Computed values

r2SCAN+rVV10 and r2SCAN run on BaAg2Te2 in Pnma, no. 62 finished: dimensionless Fröhlich coupling strength for electrons = 0.837, binding energy of the electron polaron = 12 meV, electron effective mass including polaronic renormalisation = 0.35 m_0, Fröhlich α (holes) = 1.07, binding energy E_pol of a hole polaron = 16 meV, polaron mass for holes = 0.53 m_0
DFT (PBEsol) run on Pb5Se4Te in R3m, no. 160 finished: lowest Γ-point phonon frequency excluding acoustic modes (imaginary reported as negative) = 24.60 cm-1, average high-frequency dielectric constant = 12.49, long-wavelength index of refraction (isotropic average) = 3.534
HSE06, corrected for spin-orbit coupling run on Sc5Pb3 in P6_3/mcm, no. 193 finished: formation energy per atom = -0.6 eV/atom; vs lab value: formation enthalpy = -490.4 kJ/mol (high-temperature direct synthesis calorimetry)
r2SCAN+rVV10 run on Nb3I7Cl in P3m1 finished: absolute value of the spin moment μ_S at the Nb site (SOC included) = 0.17 Bohr magnetons
DFT (PBEsol) run on InCdGaF6 in P312, no. 149, biaxially strained by +2.4% in the (0001) plane finished: lowest Γ-point phonon frequency excluding acoustic modes (imaginary reported as negative) = 53.03 cm-1, average high-frequency dielectric constant = 2.857, long-wavelength index of refraction (isotropic average) = 1.690, optical birefringence (extraordinary minus ordinary) = -0.013
rSCAN run on Y2HfTaZn12 in P-6m2, no. 187 finished: near-Fermi-level density of states (DOS, window half-width ≈ 0.4 eV) = 0.393 states/eV per atom
r2SCAN+rVV10 run on Sr2AlGeP in P2_1/m, no. 11 finished: elastic constant C11 = 65.9 GPa, elastic constant C12 = 21.3 GPa, elastic constant C13 = 25.5 GPa, elastic constant C22 = 108 GPa, elastic constant C23 = 19.0 GPa, elastic constant C33 = 59.8 GPa
r2SCAN+rVV10 shifted to the HSE06 gap run on Li2ThBr6 in P-31m finished: index of refraction at 589 nm for light polarized perpendicular to the c-axis = 1.92, refractive index for 589 nm light polarised parallel to the c-axis = 1.87
HSE06+D3 run on C18H4F4N4S4 in P-1, no. 2 finished: computed smallest direct gap = 2.300 eV, orientationally averaged effective hole mass (harmonic average) = 3.039 m_0
r2SCAN meta-GGA run on BaAg2Zn3 in P6/mmm, no. 191 finished: bulk modulus B_0 = 59 GPa
r2SCAN + SOC run on Y2AgAuO4 in P-6m2, no. 187, conduction-band electrons finished: Seebeck coefficient at 300 K and a carrier concentration of 1e+18 cm⁻³ = -482 uV/K, Seebeck coefficient at 300 K and a carrier concentration of 1e+19 cm⁻³ = -287 uV/K, Seebeck coefficient at 300 K and a carrier concentration of 1e+20 cm⁻³ = -116 uV/K, Seebeck coefficient at 300 K and a carrier concentration of 1e+21 cm⁻³ = -11 uV/K
r2SCAN meta-GGA run on Y4InSnN2 in P-6m2, no. 187 finished: unscreened Drude plasma frequency ħω_p = 3.76 eV, minimum principal-axis bare plasma energy ħω_p,min = 1.16 eV, lowest volume plasmon energy E_p = 12.60 eV, solar absorptivity of the opaque material = 46 %, daylight transmission at 10 nm thickness = 37 %, spectral width of the indefinite-permittivity range = 0.00 eV
r2SCAN meta-GGA run on tetragonal WSi2 in I4/mmm, no. 139, dilute limit of Rh doping (remark: it replaces W) finished: solution energy at the solubility limit = 1.71 eV, ΔV = -0.3 Å³ per solute atom
r2SCAN meta-GGA run on Mn3Al10 in P63/mmc finished: EFG V_zz (Mn) = -3.47 ×10²¹ V/m², η_Q(Mn) = 0.49, modulus of the manganese nuclear quadrupole coupling e²Qq/h = 27.7 MHz, highest NQR transition frequency for Mn = 7.96 MHz
r2SCAN meta-GGA run on Ag4Mo5O17 in P-1, no. 2 finished: d_NN(Mo–O) = 1.72 Å, d_NN(Ag–O) = 2.16 Å
DFT (PBEsol) run on BaPtAuGe2 in I-4m2, no. 119 finished: lowest Γ-point phonon frequency excluding acoustic modes (imaginary reported as negative) = -42.72 cm-1
r2SCAN meta-GGA run on YPa2C3 in I4/mmm, no. 139 finished: in-plane strain ε at the optimal symmetry-retaining epitaxial match with diamond(001) = 1.7 %, MCIA on diamond(001) (strain ≤ 2%) = 13 Å², misfit strain for the best simple symmetry-preserving match to diamond(001) = 1.7 %, misfit strain for the best simple match to diamond(001) = 1.7 %
r2SCAN meta-GGA run on AgPd6Se8 in R-3, no. 148 finished: average partial charge on silver by Bader partitioning = 0.41 e, average partial charge on palladium by Bader partitioning = 0.22 e, average partial charge on selenium by Bader partitioning = -0.22 e
r2SCAN meta-GGA run on Zr5Sn3B in P6_3/mcm, no. 193 (remark: without LO-TO splitting) finished: highest phonon wavenumber at q = 0 (without LO–TO splitting) = 514 cm-1
r2SCAN meta-GGA run on amorphous Fe84Co5B11 (remark: a learned potential made the glass) finished: mass per unit volume = 7.54 g/cc
r2SCAN+rVV10 run on RbAgPS3 in C2/m, no. 12 finished: EFG V_zz (P) = -1.40 ×10²¹ V/m², η_Q(P) = 0.48
r2SCAN meta-GGA run on ZrTi5N4 in C2/m, no. 12 finished: net magnetization = 0.0 μB/atom
r2SCAN+U run on NiGaF6 in R-3, no. 148 finished: phonon cutoff frequency = 648 cm-1, highest long-wavelength LO phonon frequency ω_LO = 641 cm-1, average phonon frequency ⟨ω⟩ = 309 cm-1, T_D derived from the average phonon frequency = 592 K, max. phononic bandgap width = 21 cm-1, ZPE = 57.4 meV atom⁻¹
r2SCAN meta-GGA run on Sc3RhPd2Ga3 in P-62m, no. 189 finished: near-Fermi-level density of states (DOS, window half-width ≈ 0.2 eV) = 0.604 states/eV per atom